| compound | space group | system | functional | remark | result | experiment |
|---|---|---|---|---|---|---|
| In2CsI3 | C2/c, #15 | - | r2SCAN+rVV10 | - | VBM-referenced center of mass of the occupied I 5p partial DOS -2.08 eV | - |
| M'-TaYO4 | - | - | BEEF-vdW | - | formation enthalpy -3.30 eV atom⁻¹ | formation enthalpy = -2067 kJ/mol (M' monoclinic, powder, 298 K, oxide melt solution calorimetry with literature oxide enthalpies) |
| CoUGe | Pnma, #62 | - | r²SCAN | - | plasma frequency ω_p 1.58 eV; r.m.s. Fermi speed 1.84 ×10⁵ m/s; ρ_0λ product 44.2 ×10⁻¹⁶ Ω m²; smallest principal plasma frequency 1.46 eV; Drude plasma energy (maximum over directions) 1.64 eV; ρ_0λ along the best axis 43.1 ×10⁻¹⁶ Ω m² | - |
| Ag (111) contact to 1L-PdSe2 | - | - | r2SCAN+rVV10 with HSE06 band edges | this method failed a lab check: a barrier's change between two contacts, against spectra | electron Schottky barrier 0.755 eV; hole Schottky barrier 1.49 eV | - |
| BaTe3 | P-421m | - | r2SCAN+rVV10 | - | modulus of rigidity 19.9 GPa; Young's modulus (Y) 48.7 GPa; Poisson's ratio 0.22; D_calc 6.16 g/cm3; bulk modulus 29.2 GPa; A_U 0.90 | - |
| Ga2Pd8Ge | Immm, #71 | - | r²SCAN | - | ⟨V_Bader⟩(Pd) 16.2 Å³; ⟨V_Bader⟩(Ga) 11.4 Å³; ⟨V_Bader⟩(Ge) 13.1 Å³ | - |
| Ga7Sr | C2/m, #12 | - | r²SCAN | - | V_zz(Sr) -3.10 ×10²¹ V/m²; strontium electric field gradient (EFG) asymmetry parameter 0.90; magnitude of C_Q(Sr) 22.9 MHz; highest pure quadrupole resonance frequency of strontium 3.55 MHz | - |
| Ca5Ge2As6 | Pbam | - | r²SCAN | - | convex hull distance ΔE_hull 26 meV per atom; E_coh 3.74 eV atom⁻¹; D_calc 4.17 g/cm3 | - |
| GaPt6La2B | I4mm, #107 | - | r²SCAN | - | formation enthalpy -0.97 eV atom⁻¹ | - |
| Hg3PbF8 | Pm-3m, #221 | - | r2SCAN with spin–orbit coupling | - | valence-band spin splitting 0.00 meV; valence-band spin-splitting coefficient α 0.00 eV Å; CB spin splitting 0.00 meV; spin-splitting coefficient α for conduction electrons 0.00 eV Å | - |
| MoZnMg2O6 | R3, #146 | - | r²SCAN | - | Raman shift of the strongest line 87 cm-1; area percentage of the strongest Raman peak 39; scattering efficiency of the strongest Raman-active phonon 830 ×10⁻⁹ per cm per sr; total Raman scattering efficiency 2100 ×10⁻⁹ per cm per sr; isotropic average of the electronic dielectric tensor 4.31 | - |
| Hg2Rb3Br7 | Cmmm, #65 | - | r2SCAN+rVV10 shifted to the HSE06 gap | - | static index of refraction (electronic only) 2.04; electronic contribution to the dielectric constant 4.18; index of refraction at 589 nm 2.38; birefringence in the long-wavelength limit 0.024; double refraction for 589 nm light 0.090; threshold energy for direct absorption of 1 per micrometer 1.79 eV | - |
| Cs4AuCuAs2 | C2/m | +0.75% uniaxial strain along [100] | GGA-PBEsol | - | volume 34.0 A^3/atom | - |
| CoNbTi3 | C2/m, #12 | - | r²SCAN | - | volume 15.8 A^3/atom | - |
| Li2HPO3·H2O | P21/c, #14 | V_Li defect, site 4e at 0.31 0.16 0.44 | r2SCAN+rVV10 with HSE06 band edges | further charges may be stable | (0/-) acceptor level above the valence band 2.31 eV; (0/-) acceptor level below the conduction band 5.61 eV | - |
| Al9FeLa | P63/mmc, #194 | - | r²SCAN | - | V_zz(La) -4.46 ×10²¹ V/m²; lanthanum electric field gradient (EFG) asymmetry parameter 0.00; magnitude of C_Q(La) 22.2 MHz; highest pure quadrupole resonance frequency of lanthanum 4.76 MHz; V_zz(Fe) -1.92 ×10²¹ V/m²; iron electric field gradient (EFG) asymmetry parameter 0.00 | - |